First-principles data

## La3TaO7(100) [Cmcm] covered by CoB(210) [Pnma]
r²SCAN+rVV10 results
remark: this method failed a lab check: work of separation
W_sep: 1.16 J/m^2

## monoclinic Sc6Si2SbSe3 [C2/m]
r²SCAN results
width of the energy range where the principal components of Re ε differ in sign: 0.00 eV
average interband contribution to Im(ε) in the 800–2500 nm range: 9.6

## Li2NpZr2S6 [C2/m]
r²SCAN results
n(Np 6d) per atom summed over filled states: 2.2
n(Np 5f) per atom summed over filled states: 4.1
centre of gravity of the occupied Np 5f states with respect to the Fermi energy: -1.38 eV
n(Zr 4d) per atom summed over filled states: 2.7
n(S 3p) per atom summed over filled states: 4.7
centre of gravity of the occupied S 3p states with respect to the Fermi energy: -4.14 eV

## orthorhombic SrV2O6 [Pnma]
r²SCAN results
C11: 144 GPa
C12: 80.8 GPa
C13: 54.2 GPa
C22: 221 GPa
C23: 46.8 GPa
C33: 92.3 GPa

## tetragonal C10H16N8O3 [I41]
r²SCAN+rVV10 results
computed minimum direct band gap: 3.46 eV

## tetragonal RbCuO [I4/mmm]
r²SCAN results
c-axis hole mass mh,c: 2.8 mₑ

## triclinic Hg2ReO5 [P-1]
r²SCAN+rVV10 results
C11: 44.8 GPa
C12: 22.7 GPa
C13: 27.3 GPa
C22: 47.3 GPa
C23: 34.4 GPa
C33: 65.6 GPa

## monoclinic PbSiO3 [P2/c]
r²SCAN shifted to the HSE06 gap results
RI (long-wavelength limit): 1.91
high-frequency dielectric constant: 3.64
index of refraction n for 589 nm light: 1.95
birefringence Δn at long wavelengths: 0.017
Δn at 589 nm: 0.021
Vd: 30
experiment: refractive index 1.968 (at 589 nm, greatest principal value), size of the birefringence 0.021 (alamosite, single crystal, at 589 nm)